Calculated properties

Compound & Space group & measured & Method & non-SOC r2SCAN band gap [eV] \\
\hline
BaAc2PtO5 & P4/mbm & - & r2SCAN & 2.69 \\
C24H30CdN4O10S2 & C2 & - & r2SCAN & 4.31 \\
Ac2O2S & P-3m1 & - & r2SCAN & 3.45 \\
potassium lanthanum yttrium selenide (K3LaY2Se6) & C2/m & - & r2SCAN & 2.43 \\
magnesium osmium oxide (MgOsO4) & Cmmm & - & r2SCAN & 0.45 \\
calcium gallium niobium oxide (CaGaNbO5) & C2/c & - & r2SCAN & 3.51 \\
KBOF2 & P2_1/c & - & r2SCAN & 6.92 \\
Sn4OS3 & Pmn2_1 & - & r2SCAN & 0.79 \\
ScNbNi2Sn2 & R3m & - & r2SCAN & 0.54 \\
Hf2Se3S & P-3m1 & Hf2Se3S (alloy, P-3m1): band gap 1.35 eV (300 K, optical absorption edge) & r2SCAN & 0.86 \\
Zn2SiO4 & Pnma & Zn2SiO4 (willemite, R-3): band gap 5.4 eV & r2SCAN & 3.43 \\
ordered Sn0.8Ge0.2Te0.8Se0.2 & R3m & - & r2SCAN & 0.27 \\